First-principles data

At the HSE06 level, Mg(ClO4)2 [C2/m, monoclinic] shows a theoretical Eg (direct) of 7.92 eV.

According to r²SCAN+U, NaFe(SeO4)2 [C2/m, monoclinic] has a theoretical Eg (direct) of 2.52 eV.

According to HSE06, NaBeSi2P [P3m1] has a theoretical Eg (direct) of 2.06 eV.

According to PBEsol, RbCu3O2 [C2/c, monoclinic] has a theoretical Eg (direct) of 1.36 eV.

At the r2SCAN level, 2H-MoTe2 shows a theoretical Eg (direct) of 1.07 eV. As measured, it has a smallest direct gap of 1.06 eV (spectroscopic ellipsometry).

At the HSE06 level, Na2B3N3S [P321] shows a theoretical Eg (direct) of 3.17 eV.

At the r2SCAN level, Ag4TeSe3S4 [P1, triclinic] shows a theoretical Eg (direct) of 1.16 eV.

At the HSE06 level, Mg3TeO6 [R3, rhombohedral] shows a theoretical Eg (direct) of 5.23 eV.